Within MACE-MPA-0 (machine-learned potential), In3B2P2As3 in R3m is found to have a lowest zone-center optical phonon frequency (negative if imaginary) of 29.40 cm-1. HfFe4In in F-43m was studied in r²SCAN, where its mean Bader basin volume V_Bader of Hf equals 14.2 Å^3, its mean Bader basin volume V_Bader of Fe equals 13.7 Å^3 and its mean Bader basin volume V_Bader of In equals 17.9 Å^3. LiPbRhF6 in P-31c was studied in r²SCAN, where its main component Vzz of the EFG tensor at Li equals -0.02 ×10²¹ V/m², its Li quadrupolar asymmetry parameter ηQ equals 0.00, its magnitude of CQ(Li) equals 0.019 MHz, its highest Li NQR frequency equals 0.010 MHz, its main component Vzz of the EFG tensor at Pb equals -10.1 ×10²¹ V/m² and its Pb quadrupolar asymmetry parameter ηQ equals 0.00. La3AsO3 in R-3 was studied in r²SCAN, where its modulus of rigidity (G) equals 39.1 GPa, its E equals 101 GPa, its transverse contraction ratio equals 0.30, its crystal density equals 5.71 g/cc, its bulk modulus of elasticity equals 82.6 GPa and its universal anisotropy index A^U equals 0.27. Within r²SCAN, Hf4AlC2P in P-6m2 is found to have an ε″ (interband, 3 eV) of 14 and an ε″ (interband, 5 eV) of 9.0. Sr3AgN in Pm-3m was studied in r²SCAN+rVV10, where its volume equals 28 Å³ per atom. Within r²SCAN, AgCu2Sc3Se6 in P31m is found to have a calculated energy band gap of 1.0 eV. CuMnS2 in P-4m2 was studied in r²SCAN, where its reflectance (λ = 450 nm) equals 26 %, its reflectance (λ = 550 nm) equals 15 %, its reflectance (λ = 633 nm) equals 6 % and its reflectance (λ = 650 nm) equals 4 %. Sr2PdCu4Sb3 in P-4m2 was studied in r²SCAN, where its ε″ (interband, 3 eV) equals 12 and its ε″ (interband, 5 eV) equals 7.1. Ru2CuAl3 in P4/mmm was studied in HSE (remark: doubtful: it includes the strain energy of another functional's geometry), where its enthalpy of formation equals -0.7 eV per atom. TiTa5C4(001) in C2/m (Ta-terminated, with Ta and C beneath) was studied in r²SCAN, where its electron work function equals 3.9 eV. Within r²SCAN+rVV10, GdFeIn12Se21 in P1 is found to have a crystal density of 5.85 g/cc, an energy above the convex hull of competing phases of 37 meV per atom and a cohesive energy of the solid of 3.51 eV per atom. An isolated sheet of Ge2SSe in Pmc21 (2 layers) was studied in HSE06@PBE, where its calculated energy band gap equals 1.7 eV. As measured, bulk Ge2SSe (alloy, Pnma) has a band gap of 1.38 eV (polarised absorption and photoreflectance). a film of Au2Pb on GaN(000-1) was studied in r²SCAN, where its interfacial energy equals 1.17 J m⁻². The point defect F_O in bridgmanite (magnesium metasilicate) (site 4c at 0.47 0.25 0.6, in the growth that favours it most) was studied in r²SCAN with HSE06 band edges (remark: further charges may be stable), where its defect formation energy E^f for a mid-gap Fermi level equals 0.91 eV. Within r²SCAN, Ba2ScO3 in Immm (-0.75% uniaxial strain along [001]) is found to have a lowest zone-center optical phonon frequency (negative if imaginary) of 85.55 cm-1.